Values from experiment

compound & method & unit cell volume \\
\hline
PrP (Fm-3m, Z = 4, diffraction) & experiment & 206.9 Å³, or 25.86 Å³ per atom \\